First-principles data

[derived from G0W0@r²SCAN] rhombohedral GaAlSb2 (space group No. 160), start: r²SCAN: theoretical mismatch between the G0W0 gap and 0.95 eV = 0.25 eV
[optB86b-vdW] Ba(BrO3)2 (space group Cm): density = 3.82 g/cm³
[PBE+D3(BJ)] zinc-blende cadmium selenide, biaxially strained by +2.4% in the (001) plane: theoretical smallest direct gap = 0.403 eV [experimental value: unstrained CdSe (zincblende, F-43m): band gap 1.7 eV (300 K)]
[HSE06+D3] HgF (space group I4/mmm): theoretical band gap = 2.42 eV
[r²SCAN+rVV10] monoclinic lead fluoride sulfate (space group No. 12): density = 6.30 g/cm³, cohesive energy = 4.34 eV/atom [experimental value: Pb2(SO4)F2 (grandreefite, C2/c): density 6.96 g/cm³ (single crystal, calculated from X-ray cell)]
[PET-OMAD-S (machine-learned potential)] Mg2Zn2Se3Te (space group Pm): lowest optical phonon at the zone centre (negative if imaginary) = 43.89 cm⁻¹
[r2SCAN] Fe(OH)3 (space group P63): magnetic moment = 0.00 μB/atom
[r²SCAN+U] monoclinic NaFe2O3 (space group No. 8): density = 4.82 g/cm³, energy above competing phases = 52 meV/atom, states at Fermi level = 0.38 per eV per atom
[PBEsol] Zr2Ag (space group I4/mmm): lowest optical phonon at the zone centre (negative if imaginary) = 119.5 cm⁻¹, resistivity from phonons at 300 K (in the basal plane) = 29.70 μΩ cm, resistivity from phonons at 300 K (along c) = 21.88 μΩ cm, electron-phonon coupling constant λ = 0.408, electrons' mean free path at 300 K = 6.253 nm
[r2SCAN] rhombohedral ErInTe2 (space group No. 166) (remark: 4f levels left out): theoretical least direct gap = 1.16 eV
[r²SCAN, of the electrons alone, at long wavelengths] LiSbF6 (space group Fm-3m): refractive index = 1.365, birefringence = 0.000
[PBEsol] monoclinic CaFeF5 (space group No. 15), compare: mixture: volume in PBEsol = 14.40 Å³ per atom, formation energy in PBEsol = -2.901 eV per atom, largest moment on an atom in PBEsol = 3.81 μB [experimental value: CaFeF5 (P21/c): volume 14.11 Å³/atom (diffraction)]
[r²SCAN+rVV10] cubic RuPo2 (space group No. 205): density = 11.67 g/cm³, energy above competing phases = -41 meV/atom, cohesive energy = 3.92 eV/atom
[r²SCAN+D4] triclinic Zn2Sc2(CN2)5 (space group No. 2): formation energy = -0.55 eV/atom
[PET-OMAD-S (machine-learned potential)] cubic SrBi3 (space group No. 221): bulk modulus = 47 GPa
[an optimally tuned hybrid (PBE-based, with a spin-orbit correction)] triclinic LiWO3(OH) (space group No. 2): theoretical excess of the least direct gap over the band gap, by the optimally tuned hybrid = 0.63 eV